Computed values

SnBi3 in Pmm2 by r2SCAN+rVV10 → nearest neighbours (Sn–Bi) 3.03 Å, nearest neighbours (Bi–Bi) 3.04 Å
orthorhombic YAuGeTe3 in Cmcm, no. 63 by r2SCAN+rVV10 → mean Bader charge (Y) 1.81 e, mean Bader charge (Au) -0.55 e, mean Bader charge (Ge) 0.50 e, mean Bader charge (Te) -0.59 e
rhombohedral Rb2LiGaF6 in R-3m, no. 166 by r2SCAN shifted to the HSE06 gap → refractive index at long wavelengths 1.46, electronic permittivity 2.12, refractive index at 589 nm 1.46, birefringence at long wavelengths 0.001, birefringence at 589 nm 0.001, Abbe number 110
AlTiSe3 in P21/m by r2SCAN+U+rVV10 → computed least direct gap 0.56 eV
Hf2CoNi6 in C2/m by r²SCAN → mean Bader basin volume (Hf) 12.8 Å³, mean Bader basin volume (Co) 11.7 Å³, mean Bader basin volume (Ni) 12.5 Å³
C in Fd-3m, Be on C's site next to a vacancy of C by HSE (remark: Be_C–v_C(-3) may not be converged) → net spin moment (charge -3) 1 μB
monoclinic CrPSe3S in C2/m, no. 12 by r2SCAN+rVV10 → electron mass (along b) 0.41 m_e, electron mass (at 4° from the normal to the bc plane) 0.50 m_e, electron mass (at 4° from c) 3.4 m_e
KYS2 (10-14) deposited on RbTmS2 (10-14) by r2SCAN+rVV10 with HSE06 band edges (remark: 4f levels left out) → valence offset (film less substrate) -0.177 eV, conduction offset (film less substrate) -0.107 eV
orthorhombic BaTe2O6 in Cmcm, no. 63, (110) slab, outermost layer O (out of BaO), subsurface Te, 2 O, Ba (out of BaO) and 2 O, from the bulk band edges by r²SCAN → surface ionization energy 5.99 eV
orthorhombic K2Cu(CO3)2 in Fdd2, no. 43 by r²SCAN → rms displacement along one axis at 298 K (K) 0.139 Å, rms displacement along one axis at 298 K (Cu) 0.108 Å, rms displacement along one axis at 298 K (C) 0.122 Å, rms displacement along one axis at 298 K (O) 0.148 Å
HfNi2Si2 in I4/mmm, at 10 GPa by r²SCAN → lowest optical phonon at the zone centre (negative if imaginary) 155.9 cm⁻¹
CeIrAl4Ga2 in P4/mmm, at 1.5 GPa by r²SCAN → change in volume -1.352 %
orthorhombic CaMgCu10 in Pmmm, no. 47 by r²SCAN → interband ε2 (3 eV) 7.6, interband ε2 (5 eV) 3.8
zircon-type HfSiO4, nearest-neighbor B_{Si}–N_{O} pair by PBE0 → transition level above valence band (-1/-2) 3.94 eV
orthorhombic YbPtSi in Pnma, no. 62 by r²SCAN → elastic constant (C11) 168 GPa, elastic constant (C12) 81.9 GPa, elastic constant (C13) 85.3 GPa, elastic constant (C22) 222 GPa, elastic constant (C23) 115 GPa, elastic constant (C33) 196 GPa
tetragonal LaVO4 in I4_1/amd, no. 141, Fe_{V} center, on 1 of 6 sublattice sites by r²SCAN (remark: doubtful: two programs disagree under PBEsol) → substitution energy 6.08 eV
Pd2TiO6 in P42/mnm by HSE → computed band gap 1.58 eV
InAs0.6875P0.3125/AlAs0.0625Sb0.9375 heterojunction, (001) orientation, at the in-plane lattice constant of GaSb by HSE06 with spin–orbit coupling → electron barrier from the first layer into the second 1.257 eV, hole barrier from the first layer into the second -0.228 eV, computed first layer's gap 0.472 eV, computed second layer's gap 1.502 eV
Sr2CaBN3 in P4/mmm, electrons by HSE06 with spin–orbit coupling → Seebeck coefficient at 600 K (doping 1e+18 per cm³) -450 μV/K, Seebeck coefficient at 600 K (doping 1e+19 per cm³) -257 μV/K, Seebeck coefficient at 600 K (doping 1e+20 per cm³) -98 μV/K
tetragonal Fe4CoRh3 in P4/mmm, no. 123 by r2SCAN with spin–orbit coupling → orbital moments (spins along c, Co) 0.058 μB, orbital moments (spins along a, Co) 0.058 μB
orthorhombic V2O5 in Pnma, no. 62, Va_{V} center, Wyckoff position 4c at (0.37, 0.25, 0.02), chemical potentials set by the host's decomposition phases by r2SCAN+rVV10 with HSE06 band edges (remark: further charges may be stable) → formation energy with Fermi level at valence band top (charge -3) 12.59 eV
orthorhombic SrCuScS3 in Cmcm, no. 63, temp. 300 K by r²SCAN → median free path (heat carriers) 15 nm, median speed (heat carriers) 2.8 km/s, median lifetime (heat carriers) 6.0 ps
FrBaAs in Pnma by r2SCAN+rVV10 → energy above hull 0.0 meV/atom, density 5.85 g/cm³, formation energy with spin-orbit coupling -0.994 eV/atom
orthorhombic Sr2NbWN5 in Cmc2_1, no. 36, temp. 300 K by r²SCAN → lattice thermal conductivity within one 100 nm grain (a) 6.8 W/(m K), lattice thermal conductivity within one 100 nm grain (b) 1.5 W/(m K), lattice thermal conductivity within one 100 nm grain (c) 1.8 W/(m K)
monoclinic TlNpO4 in C2/c, no. 15 by r2SCAN shifted to the HSE06 gap → refractive index at 589 nm (at 37° from c) 2.19, refractive index at 589 nm (along b) 2.35, refractive index at 589 nm (at 20° from a) 2.42
cubic CuAl2O4 in Fd-3m, no. 227, at a pressure of 9 GPa by PET-OMat-S (machine-learned potential) → volume 9.3 Å³ per atom [experiment: CuAl2O4 (Fd-3m) at ambient pressure: volume = 9.40 Å³/atom (diffraction)]
amorphous In0.47Zn0.27Zr0.16Ga0.1O1.445 by r2SCAN+rVV10 (remark: a learned potential made the glass; this method failed its lab check; its conductivities tend to be low) → Allen-Feldman thermal conductivity at 300 K 0.827 W/(m K), thermal diffusivity at 300 K 0.323 mm²/s
monoclinic Ba2GeTe2Se2 in P2_1/m, no. 11, Al_{Ge} center, at the defect's most favorable μ limit by r2SCAN+rVV10 with HSE06 band edges (remark: further charges may be stable) → formation energy with Fermi level in mid gap 0.21 eV
La8GaGe5 in I-4 by r²SCAN → magnetisation 0.016 T, spin polarisation at Fermi level -29 %
monoclinic Sr2AgSbO6 in P2_1/c, no. 14 by r²SCAN → highest phonon frequency 734 cm-1, highest longitudinal phonon frequency at gamma 713 cm-1, mean phonon frequency 318 cm-1, Debye temperature of the mean phonon frequency 610 K, widest phonon gap 57 cm-1, zero point energy 59.2 meV/atom
orthorhombic Pd3SnTe in Pmc2_1, no. 26 by r²SCAN → electrons per atom (filled shells, Pd 4d) 9.3, band centre from the Fermi level (filled shells, Pd 4d) -3.25 eV, electrons per atom (filled shells, Sn 5s) 1.4, band centre from the Fermi level (filled shells, Sn 5s) -7.97 eV, electrons per atom (filled shells, Sn 5p) 2.5, band centre from the Fermi level (filled shells, Sn 5p) -4.06 eV
rhombohedral ordered In0.5Al0.5BO3 in R-3, no. 148, hole-type charge carriers by r2SCAN with spin–orbit coupling → Seebeck coefficient at 300 K (doping 1e+18 per cm³) 779 μV/K, Seebeck coefficient at 300 K (doping 1e+19 per cm³) 581 μV/K, Seebeck coefficient at 300 K (doping 1e+20 per cm³) 384 μV/K, Seebeck coefficient at 300 K (doping 1e+21 per cm³) 201 μV/K